| formula | symmetry | system | method | remark | result | experiment |
|---|---|---|---|---|---|---|
| TiZn₂Al₅ | #12 | +2% equibiaxial strain in (010), other strain components zero | PBEsol+DMFT | - | maximum PM-phase persistent d-shell moment 0.113 μ_B; instantaneous d-shell moment (maximum over sites) 1.674 μ_B; quasiparticle mass renormalization 1.069 | - |
| scheelite-type barium molybdate | - | - | HSE06 | - | ΔHf -2.58 eV per atom | formation enthalpy = -1507.5 kJ/mol (298 K) |
| TiCoIr₂ | #123 | - | r2SCAN | - | Re εr at 633 nm wavelength 11; imaginary permittivity ε″ at 633 nm 30 | - |
| Rb2TeSe2 | Imm2 | - | r²SCAN+SOC | - | spin splitting ΔEVB 1 meV; energy separation of the spin-split conduction bands 4 meV | - |
| C15 ZrW₂ | - | - | r2SCAN | - | unscreened free-electron (Drude) plasma energy 4.57 eV; first (lowest) plasmon energy 10.54 eV; fraction of incident sunlight absorbed by an opaque specimen 41 %; visible transmittance T_vis at a film thickness of 10 nm 12 %; average interband ε₂ between 800 and 2500 nm 28 | - |
| Sr4V2O4(Se2O5)(SeO3)4 | Fdd2 | - | BEEF-vdW | - | mean atomic volume 16.3 Å3/atom | volume = 14.90 Å³/atom (296 K, diffraction) |
| ferric oxide | #167 | - | LAK | doubtful: the result may owe much to the strain of another method's geometry | N(E) within ~0.2 eV of EF 0.429 states/eV per atom; spin polarisation near the Fermi level -1.13 %; max. atomic spin moment ms 4.147 μ_B | ordered moment = 4.9 μB (hematite, for Fe, bulk) |
| BaCdCoF₆ | #163 | - | HSE06 | - | theoretical bandgap 4.31 eV | - |
| Ta₃NbTe₈ | #166 | - | BEEF-vdW | - | mean atomic volume 28.7 Å3/atom | - |
| Zn₂Al₂S₅ | #4 | n-type conduction | r²SCAN+SOC | - | Seebeck coefficient (1e+18 cm⁻³ doping, 900 K) -588 μV/K; Seebeck coefficient (1e+19 cm⁻³ doping, 900 K) -396 μV/K; Seebeck coefficient (1e+20 cm⁻³ doping, 900 K) -237 μV/K; Seebeck coefficient (1e+21 cm⁻³ doping, 900 K) -116 μV/K | - |
| TiO₂–SiO₂–HfO₂ glass (39 mol% TiO₂, 37 mol% SiO₂, 24 mol% HfO₂) | - | - | r²SCAN+rVV10 | a learned potential made the glass | constant-volume specific heat (harmonic approximation, 500 K) 0.607 J/g·K; constant-volume specific heat (harmonic approximation, 600 K) 0.637 J/g·K | - |
| La2Pd4InGe3 | P-4m2 | - | r2SCAN | - | n(Ge 4p) per atom summed over filled states 2.8; Ge 4p-band center vs. EF (occupied states) -3.02 eV | - |
| CeCdAsN | #129 | - | r2SCAN | - | mean Bader effective charge QB of Ce 1.99 e; mean Bader effective charge QB of Cd 0.40 e; mean Bader effective charge QB of As -0.95 e; mean Bader effective charge QB of N -1.44 e | - |
| La₂ScMg₅ | #139 | - | r2SCAN | - | modulus of rigidity 18.8 GPa; Young's modulus (Y) 48.5 GPa; negative ratio of transverse to axial strain 0.29; mass density 3.44 g/cc; bulk modulus 37.6 GPa; elastic anisotropy index Aᵁ 5.9 | - |
| Mg₂HgZnS₄ | #121 | - | r²SCAN+SOC | - | r²SCAN energy gap with spin-orbit interaction 2.17 eV | - |
| FeAl2B2 | P4/mbm | - | r2SCAN | - | elastic constant C11 457 GPa; elastic constant C12 96.5 GPa; elastic constant C13 77.6 GPa; elastic constant C33 362 GPa; elastic constant C44 93.1 GPa; elastic constant C66 182 GPa | - |
| Sr₃In₂Sn₉ | #71 | - | r2SCAN | - | ε″ (interband, 3 eV) 14; ε″ (interband, 5 eV) 3.8 | - |
| HfPd6Zn | P4/mmm | -0.75% biaxial strain in the (001) plane | PBEsol | without LO-TO splitting | highest optical phonon frequency at Γ 216 cm⁻¹ | - |
| CrV₂Te₄ | #12 | - | r2SCAN | - | Cr atomic magnetic moment μ(Cr) 3.52 μ_B; V atomic magnetic moment μ(V) 2.23 μ_B | - |
| Bi2InO4F | C2/m | +1.6% biaxial strain in the (001) plane | HSE06+BSE | - | 50th-percentile optical transition energy 5.999 eV | - |
| AgAl₃In₂Se₈ | #81 | - | mBJ | - | electron effective mass m* 0.27 m_0 | - |
| LaAm₂N₃ | #12 | - | r2SCAN | - | N-site μ_spin magnitude (incl. SOC) 0.26 μ_B; net μ_spin (SOC) 11.64 μB per formula unit | - |
| InP(001)–MoB interface | - | - | r2SCAN | - | interface energy 1.52 J/m2 | - |
| bismuth diselenide | #12 | - | HSE06+D3 | - | net magnetization 0.00 μB per atom | - |